Simulation summary

## EuCu [Pm-3m, no. 221]
DFT (r2SCAN) results
volume dependence of the magnetic moment, ∂ln m/∂ln V: 0.15
bulk modulus under hydrostatic loading: 41.4 GPa

## Y2Ni4Ga3Si [P-4m2]
DFT (r2SCAN) results
volume dependence of the magnetic moment, ∂ln m/∂ln V: 3.47
bulk modulus under hydrostatic loading: 126 GPa

## La2Sc2CBi2 [I4/mmm, no. 139]
r2SCAN+rVV10 results
volume dependence of the magnetic moment, ∂ln m/∂ln V: 3.04
bulk modulus under hydrostatic loading: 71.2 GPa

## Fe7Al12 [P-1]
DFT (r2SCAN) results
volume dependence of the magnetic moment, ∂ln m/∂ln V: 1.38

## Sc4CoNi2Pt [R-3m, no. 166]
DFT (r2SCAN) results
volume dependence of the magnetic moment, ∂ln m/∂ln V: 2.03
bulk modulus under hydrostatic loading: 117 GPa

## La5Cu2Zn [I4/mcm, no. 140]
DFT (r2SCAN) results
volume dependence of the magnetic moment, ∂ln m/∂ln V: 3.93
bulk modulus under hydrostatic loading: 38.6 GPa

## MgCoZn [Imma]
DFT (r2SCAN) results
volume dependence of the magnetic moment, ∂ln m/∂ln V: 1.00
bulk modulus under hydrostatic loading: 94.0 GPa

## Ti3NbZn4 [Pmmm]
DFT (r2SCAN) results
volume dependence of the magnetic moment, ∂ln m/∂ln V: 6.15
bulk modulus under hydrostatic loading: 131 GPa

## V2RuRh [Amm2, no. 38]
DFT (r2SCAN) results
volume dependence of the magnetic moment, ∂ln m/∂ln V: 7.09
bulk modulus under hydrostatic loading: 244 GPa

## Sr3GaIrO7 [Cm, no. 8]
DFT (r2SCAN) results
volume dependence of the magnetic moment, ∂ln m/∂ln V: 0.11
bulk modulus under hydrostatic loading: 120 GPa

## Y2Co2Ru [C2/c, no. 15]
DFT (r2SCAN) results
volume dependence of the magnetic moment, ∂ln m/∂ln V: 1.34
bulk modulus under hydrostatic loading: 98.9 GPa

## Sc2MgCo [P4/mmm, no. 123]
DFT (r2SCAN) results
volume dependence of the magnetic moment, ∂ln m/∂ln V: 0.82
bulk modulus under hydrostatic loading: 64.4 GPa

## ScFe2B2C [I4/mmm]
DFT (r2SCAN) results
volume dependence of the magnetic moment, ∂ln m/∂ln V: 1.44
bulk modulus under hydrostatic loading: 177 GPa

## Cu2MnInS4 [I-42m, no. 121]
DFT (r2SCAN) results
volume dependence of the magnetic moment, ∂ln m/∂ln V: 0.60
bulk modulus under hydrostatic loading: 72.4 GPa

## SrN2 (strontium diazenide) [C2/c, no. 15]
DFT (r2SCAN) results
volume dependence of the magnetic moment, ∂ln m/∂ln V: 0.62
bulk modulus under hydrostatic loading: 67.1 GPa
experiment: SrN2 (I4/mmm): bulk modulus = 78 GPa (298 K, synchrotron powder XRD in a diamond-anvil cell)

## Nb3MoSeS7 [R3m, no. 160]
r2SCAN+rVV10 results
volume dependence of the magnetic moment, ∂ln m/∂ln V: 0.57
bulk modulus under hydrostatic loading: 38.7 GPa

## Ca8InGa2 [C2/m, no. 12]
DFT (r2SCAN) results
volume dependence of the magnetic moment, ∂ln m/∂ln V: 1.61
bulk modulus under hydrostatic loading: 26.8 GPa

## VTe5 [Cmcm, no. 63]
r2SCAN+rVV10 results
volume dependence of the magnetic moment, ∂ln m/∂ln V: 0.76
bulk modulus under hydrostatic loading: 21.8 GPa

## Hf6MnIn2 [P-62m, no. 189]
DFT (r2SCAN) results
volume dependence of the magnetic moment, ∂ln m/∂ln V: 3.48
bulk modulus under hydrostatic loading: 105 GPa

## Sc5CoRu4 [P4/mmm]
DFT (r2SCAN) results
volume dependence of the magnetic moment, ∂ln m/∂ln V: 2.39
bulk modulus under hydrostatic loading: 137 GPa

## Hf4CrZn3 [P4/mmm, no. 123]
DFT (r2SCAN) results
volume dependence of the magnetic moment, ∂ln m/∂ln V: 2.77
bulk modulus under hydrostatic loading: 125 GPa

## Y2Fe6Co6P7 [P-6]
DFT (r2SCAN) results
volume dependence of the magnetic moment, ∂ln m/∂ln V: 3.75
bulk modulus under hydrostatic loading: 171 GPa

## Gd7Ti8O26 [P1, no. 1]
r2SCAN+U results
volume dependence of the magnetic moment, ∂ln m/∂ln V: 0.03
bulk modulus under hydrostatic loading: 123 GPa

## TiMnCo2Pt2Al2 [P-4m2, no. 115]
DFT (r2SCAN) results
volume dependence of the magnetic moment, ∂ln m/∂ln V: 0.63
bulk modulus under hydrostatic loading: 181 GPa